With r²SCAN, we obtain for MgZn2S3 [Imm2, #44] a Fröhlich coupling constant α for electrons of 0.657, a binding energy of the electron polaron of 30 meV, an electron polaron mass of 0.25 m₀, a hole Fröhlich coupling constant of 1.43, a binding energy E_pol of a hole polaron of 66 meV and a polaron-renormalized hole effective mass of 1.3 m₀.

Calculations on Zn(H2PO2)2·H2O [P2_1/c, #14] with r²SCAN yield a ∂E_g/∂p of 4.5 meV/GPa, a calculated V(dE_g/dV) of -0.15 eV, a calculated direct-gap volume deformation potential a_V of -0.55 eV and an inverse volume compressibility of 34.4 GPa.

Calculations on Na3Ag5F8 [R-3m, #166] with r²SCAN yield a cell volume per atom of 13.8 Å3/atom.

With DD-RSH-CAM with spin-orbit coupling, we obtain for Mg2Cd3Se5 [I-4m2] a calculated energy band gap of 2.73 eV.

With r2SCAN+rVV10, we obtain for C4H6AgN3 [I-42d, #122] a hole effective mass in the ab plane of 16 m₀ and a m*_h,∥c of 2.3 m₀.

Calculations on ZrTi2N3 [Immm, #71] with r²SCAN (remark: metallic, and in good metals electrons carry most of the heat) yield a ratio of bulk modulus to shear modulus of 1.59, a longitudinal sound velocity of 9.12 km/s, a transverse wave speed c_T of 5.33 km/s, a Debye-averaged speed of sound of 5.91 km/s, a Debye temperature T_D of 806 K and a κ_L,min of 2.3 W/mK.

Calculations on Y5AuIn4 [P4/mmm, #123] with r²SCAN (remark: metallic, and in good metals electrons carry most of the heat) yield a ratio of bulk modulus to shear modulus of 2.37, a longitudinal sound velocity of 3.83 km/s, a transverse wave speed c_T of 1.99 km/s, a Debye-averaged speed of sound of 2.22 km/s, a Debye temperature T_D of 224 K and a κ_L,min of 0.50 W/mK.

With r²SCAN, we obtain for Ti8In2C3N3 [P-3m1] a C11 of 398 GPa, a C12 of 96.8 GPa, a C13 of 92.6 GPa, a C33 of 340 GPa, a C44 of 128 GPa and a C14 of 3.4 GPa.

With r²SCAN, we obtain for Ca2PdPt3Si4 [P-4m2, #115] a density of states at the Fermi level of 0.41 per eV per atom.

Calculations on ErBiGeO5 [Pbca] with r²SCAN yield an average QTAIM atomic volume of Er of 12.6 Å³, an average QTAIM atomic volume of Bi of 20.1 Å³, an average QTAIM atomic volume of Ge of 7.7 Å³ and an average QTAIM atomic volume of O of 14.1 Å³.

With r2SCAN+rVV10, we obtain for Cs2Hg2PtBr8 [C2/m, #12] a cell volume per atom of 33.1 Å3/atom.

With r²SCAN, we obtain for In5S5Cl [P21/m] a calculated energy band gap of 1.53 eV.

Calculations on AlIn3P4 [P-43m] with r²SCAN yield a cell parameter a of 5.794 angstrom, a D_calc of 4.229 g/cc, an average nearest-neighbour interatomic distance of 2.452 angstrom, a distance from indium to the closest atom in its first coordination shell of 2.549 angstrom and a longest In–X distance (X = first-shell neighbor) of 2.549 angstrom.

With r²SCAN, we obtain for FeCoAl2 [Pmma, #51] a product of resistivity and electron mean free path along the least favourable axis of 25.2 ×10⁻¹⁶ Ω m².

With r2SCAN + SOC, we obtain for AuAlTe2 [Ibam, #72] an a-axis Seebeck coefficient α_a (undoped, T = 600 K) of -708 μV K⁻¹, an a-axis Seebeck coefficient α_a (undoped, T = 900 K) of -494 μV K⁻¹, a Seebeck coefficient S_b of the undoped material at 600 K of -92 μV K⁻¹, a Seebeck coefficient S_b of the undoped material at 900 K of -89 μV K⁻¹, an undoped c-axis Seebeck coefficient at 600 K of 28 μV K⁻¹ and an undoped c-axis Seebeck coefficient at 900 K of 11 μV K⁻¹.

Calculations on RhPt2 [Immm] with r²SCAN yield a magnetization M of 0.68 μB/atom.

With r2SCAN+rVV10, we obtain for Ta8Sn [I4/mmm, #139] a formation energy of -0.02 eV atom⁻¹.

With HSE06, we obtain for SrY2PdO5 [P4/mbm] a calculated min. direct gap of 4.21 eV and a calculated E_gap with SO coupling of 4.02 eV.

With DD-RSH-CAM, we obtain for substitutional beryllium on the gallium site in gallium nitride a free-to-bound emission linewidth at room temperature (electron capture in charge state 0) of 0.66 eV.

Calculations on La3Ti4O12 [Pnma] with r2SCAN+U shifted to the HSE06 gap yield a refractive index extrapolated to infinite wavelength of 3.47, an electronic dielectric constant of 12.1, an optical constant n at 589 nm of 2.04, a birefringence Δn at long wavelengths of 1.524, a birefringence at a wavelength of 589 nm of 0.247 and a direct absorption edge (α = 1 μm⁻¹) of 0.50 eV.

With r2SCAN+U, we obtain for SrFe2(SeO3)4 [P2/m, #10] a magnetization M of 0.00 μB/atom.

With HSE06, we obtain for Ba16Cu32O31Se [Imm2, #44] a magnetization M of 0.00 μB/atom.

With r2SCAN + SOC, we obtain for wolframite InTaO4 [P2/c] a VB spin splitting of 0.00 meV, a valence-band spin-splitting constant of 0.00 eV Å, a conduction band spin-splitting energy of 0.00 meV and a conduction-band spin-splitting coefficient α of 0.00 eV Å.

Calculations on LaY3Sc4O12 [Pm, #6] with r²SCAN yield an average QTAIM atomic volume of La of 17.6 Å³, an average QTAIM atomic volume of Y of 12.6 Å³, an average QTAIM atomic volume of Sc of 8.1 Å³ and an average QTAIM atomic volume of O of 13.5 Å³.

Calculations on La7Ir2Te2 [Imm2, #44] with r²SCAN yield a cell volume per atom of 31.6 Å3/atom.

With r2SCAN+U+rVV10, we obtain for KV2I6 [C2/m, #12] (remark: the magnetic order is undecided) a magnetization M of 0.56 μB/atom.

With HSE06, we obtain for Li5NBr2 [Immm, #71] a calculated energy band gap of 3.33 eV.

Calculations on cadmium aluminate [R3m, #160] with EV93 yield a CBM effective mass of 0.36 m₀.

With r2SCAN+rVV10, we obtain for Sn2IBr3 [C2/m] a closest Sn–Br contact distance of 2.83 angstrom and a closest Sn–I contact distance of 3.14 angstrom.

With r²SCAN, we obtain for pyrochlore ytterbium ruthenate (at a temperature of 300 K) a median mean free path (MFP) of heat-conducting phonons of 110 nm, a median heat-carrier speed of 3.1 km/s and a median τ_ph (heat carriers) of 20 ps.

Calculations on antimony(III) oxide [P-42_1c, #114] with PBEsol+D3 yield a calculated energy band gap of 2.27 eV. In experiments on Sb2O3 (Fd-3m), the optical gap is 4.0 eV (roughly, for indirect transitions, at an unstated temperature, by optical measurements).

With r²SCAN, we obtain for Ho2RhIn8 [P4/mmm] a modulus of rigidity of 33.8 GPa, a Young's modulus of 87.8 GPa, a Poisson's ratio ν of 0.30, a D_calc of 8.81 g/cc, an inverse volume compressibility of 72.5 GPa and an elastic anisotropy (universal index) of 0.04.